PET-OMat-S (machine-learned potential) run on Ti2FeN in P63/mmc finished: incompressibility = 144 GPa
r²SCAN+rVV10 run on HfIr3 (100)/CaS (100) interface (remark: this method failed a lab check: work of separation) finished: W_sep = 1.98 J/m2
HSE06 run on CaGe(BO3)2 in R-3, Li on Ca's site (remark: further charges may be stable) finished: charge-state transition level (0/-) referenced to the VBM = 0.96 eV, charge-state transition level (0/-) under the CBM = 5.74 eV
r²SCAN run on scandium gallium germanide ScGa2Ge in P4/mmm finished: net spin moment = 0.00 Bohr magnetons per atom
r²SCAN with HSE06 band edges run on TaNi2Ga in contact with Ge (100) (remark: this method failed its lab check) finished: n-type barrier height = 0.44 eV, p-type barrier height = 0.21 eV
r²SCAN run on ZnO (zinc monoxide) in R3m, 300 K finished: median mean free path of heat carriers = 120 nm, median v_g (heat carriers) = 2.8 km/s, median relaxation time of heat-carrying phonons = 42 ps
r²SCAN+U run on iron metagermanate clinopyroxene in C2/c, 300 K finished: frequency at which the normalised accumulated lattice thermal conductivity for 100 nm crystallites reaches 50% = 84 1/cm, frequency at which the normalised accumulated lattice thermal conductivity for 100 nm crystallites reaches 90% = 221 1/cm
r²SCAN+rVV10 run on TbAs (100)/monoclinic HfO2 (111) interface (remark: this method failed a lab check: work of separation) finished: W_sep = 1.08 J/m2
r²SCAN+U+rVV10 run on thallium copper nickel bromide Tl3Cu2NiBr9 in P-3m1 finished: bulk resistivity times mean free path along the axis where the product is largest = 67.6 ×10⁻¹⁶ Ω m², current spin polarisation P = 93 %
r²SCAN+rVV10 run on Fr3HI2 in P-3m1 finished: V_zz at the H nucleus = -0.029 ×10²¹ V/m², EFG asymmetry parameter η at the H site = 0.00, magnitude of C_Q(H) = 0.0020 MHz, highest NQR transition frequency for H = 0.0015 MHz, V_zz at the I nucleus = 3.54 ×10²¹ V/m², EFG asymmetry parameter η at the I site = 0.00
WC run on ordered Mg0.2Hg0.8S0.2Te0.8 in Imm2 (remark: doubtful: it includes the strain energy of another functional's geometry) finished: formation energy from the elements = -0.29 eV per atom
r²SCAN run on Hf4IrAu in P4/mmm, +3% uniaxial strain along [001], other dimensions held (remark: doubtful) finished: E(ε) − E(0) = 10.59 meV atom⁻¹
r²SCAN+rVV10 with HSE06 band edges run on InSb2S4Cl in C2/m, V_Sb, 4i site at (0.45, 0, 0.22), under the growth conditions most favorable for the defect finished: formation energy E_f of the defect with charge +3 for a Fermi level at the top of the valence band = -0.56 eV, formation energy E_f of the defect with charge +2 for a Fermi level at the top of the valence band = -0.34 eV, formation energy E_f of the defect with charge +1 for a Fermi level at the top of the valence band = 0.20 eV, formation energy E_f of the defect with charge 0 for a Fermi level at the top of the valence band = 1.73 eV, formation energy E_f of the defect with charge -1 for a Fermi level at the top of the valence band = 2.44 eV, formation energy E_f of the defect with charge -3 for a Fermi level at the top of the valence band = 4.05 eV
LDA run on rhombohedral elemental antimony, under biaxial strain of +1% in the (11-20) plane, other dimensions fixed (remark: without LO-TO splitting) finished: ω_max(Γ) = 150 1/cm [experiment: unstrained Sb (A7 (Sb-I), R-3m): highest zone-centre phonon = 149.8 cm⁻¹ (300 K, Raman spectroscopy)]
HSE06 run on PuTeCl in P2_1/m finished: computed energy band gap = 1.87 eV
r²SCAN run on NbO2 (niobium(IV) oxide) in Pa-3 finished: volume per atom = 10.8 Å³/atom [experiment: NbO2 (I41/a): volume = 11.59 Å³/atom (diffraction)]
r²SCAN run on strontium silver fluoride SrAgF6 in R-3m finished: g(E_F) = 0.25 per eV per atom
r²SCAN run on delta-AuSn, platinum dissolved at low concentration (remark: it replaces Au; with a chemical potential of -0.21 eV for the replaced atom) finished: enthalpy of solution from the pure element = -1.10 eV
r²SCAN+U run on NiMn2(PO4)3 in C2 finished: O 2p orbital occupancy per atom = 5.1, band center ε_2p − E_VBM of occupied O states = -3.92 eV
r²SCAN run on platinum aluminum boride PtAl4B in I4_1/amd finished: 450 nm reflectance = 45 %, 550 nm reflectance = 41 %, 633 nm reflectance = 37 %, 650 nm reflectance = 37 %
r²SCAN+rVV10 run on Ag3BiTe3 in R-3 finished: electron band mass = 0.25 m0
r²SCAN run on EuZrSi3O9 in P-6c2 finished: absolute difference between majority- and minority-spin VBM energies = 4.30 eV, energy separation between the spin-up and spin-down conduction band minima = 0.18 eV
HISS+SOC run on CsCP in R3m finished: volume per atom = 41.5 Å³/atom
r²SCAN run on calcium ruthenium nitride Ca6RuN5 in Cmcm finished: hull distance = 43 meV atom⁻¹, cohesive energy E_c = 4.43 eV per atom, theoretical density = 3.26 g/cm³